Computed values

With HSE06, we obtain for a Mo atom occupying an As lattice site in As6 O24 Sr1 Zr4 (R-3, rhombohedral) a (1−/1+) CTL above the VBM of 4.18 eV and a (1−/1+) CTL below the CBM of 2.23 eV.
When B6 Nd1 (Pm-3m) is measured, the formation enthalpy is -327 kJ/mol (at 298 K). Calculations on B6 Nd1 (Pm-3m, cubic) with BEEF-vdW yield an E_form of -0.47 eV/atom.
With r2SCAN, we obtain for Cs2 F7 Hg2 Rb1 (I4/mmm, tetragonal) an electron effective mass in the ab plane of 0.48 m0 and an electron m* (∥ c) of 0.75 m0.
With PBEsol, we obtain for a (21-30) slab of Ag4 Au1 Sr1 (P-6m2, hexagonal) a surface energy σ of 0.96 J m⁻².
With vdW-DF-cx, we obtain for Ga1 Ni2 V1 (P4/mmm, tetragonal) a near-Fermi-level density of states (DOS, window half-width ≈ 0.2 eV) of 0.952 states/eV per atom and a mean magnitude of the group velocity on the Fermi surface of 3.124 10⁵ m/s.
With r2SCAN, we obtain for La5Au4Zn (P4/mmm) an intraband plasma frequency of 4.49 eV, a root-mean-square Fermi velocity of 5.22 ×10⁵ m/s, a ρ_0λ product of 14.2 ×10⁻¹⁶ Ω m², a minimum unscreened plasma frequency of 3.78 eV, a maximum plasma frequency of 4.80 eV and a resistivity–mean free path product along the best axis of 12.6 ×10⁻¹⁶ Ω m².
With r²SCAN with spin–orbit coupling, we obtain for Sb2 Sr1 Zn2 (P-3m1, trigonal) (remark: The undoped crystal's own electrons and holes change the coefficient by 10 μV/K or more up to 10²⁰ per cm³ at 300 K, up to 10²⁰ at 600 K and up to 10²⁰ at 900 K, and the second set's often at heavier doping and lower temperature too. Those values, of which some even have their sign reversed, hang on the overlap, and on giving electrons and holes the same relaxation time. r2SCAN can close a real gap. HSE06 gives these bands a gap of 0.13 eV) a S_undoped(300 K) with DOS scattering of -66 μV K⁻¹, a S_undoped(600 K) with DOS scattering of -84 μV K⁻¹ and a S_undoped(900 K) with DOS scattering of -76 μV K⁻¹.
With r2SCAN, we obtain for Hg1 Pb4 S1 Te4 (R3m, rhombohedral) a harmonic average of the effective mass of holes over crystal directions of 0.496 m0.
With r2SCAN, we obtain for Au4 Ge3 Sr1 (P4/mmm, tetragonal) a volume per atom of 20.8 Å³ per atom.
With r2SCAN, we obtain for Mn1 O1 Se1 Sr1 (P21/m, monoclinic) (temp. 300 K) an a-axis lattice thermal conductivity of 2.7 W/mK, a phonon thermal conductivity along b of 4.7 W/mK and a c-axis lattice thermal conductivity of 2.8 W/mK.
Calculations on Sr3Ag4Al4 (I-43m) with r2SCAN yield a N(E_F) of 0.89 per eV per atom.
Calculations on NaSi2N3 (Cmc21) (at 600 K) with r2SCAN yield an intragrain lattice thermal conductivity along a for a grain size of 100 nm of 9.3 W/mK, a single-grain lattice thermal conductivity κ_l (b axis, 100 nm grain) of 9.5 W/mK and an intragrain lattice thermal conductivity along c for a grain size of 100 nm of 11 W/mK.
Calculations on Cl6 K2 La1 Rb1 (R3, rhombohedral) with HSE06 yield a calculated VBM–CBM gap of 6.71 eV.
With HSE06 with spin–orbit coupling, we obtain for hole transport in Ag1 Mo2 O8 Sc1 (P-3m1, trigonal) (remark: The holes are so heavy that they may hop rather than move in bands, which the calculation assumes) a highest power factor normalised by the relaxation time at 300 K of 3.9 ×10¹⁰ W/(m K² s), a highest power factor normalised by the relaxation time at 600 K of 3.1 ×10¹⁰ W/(m K² s) and a highest power factor normalised by the relaxation time at 900 K of 2.4 ×10¹⁰ W/(m K² s).
With r²SCAN+rVV10, we obtain for La2 Nd1 Te6 Tl3 (C2/m, monoclinic) a nearest-neighbour Nd–Te distance of 3.18 Å, a nearest-neighbour La–Te distance of 3.22 Å and a nearest-neighbour Tl–Te distance of 3.45 Å.
With r²SCAN shifted to the HSE06 gap, we obtain for F7 K2 Pu1 (C2/c, monoclinic) a refractive index n for 589 nm light polarised at 12° to the c axis of 1.64, a refractive index n_b at 589 nm of 1.70 and a RI at 589 nm (vibration direction 48° from a) of 1.74.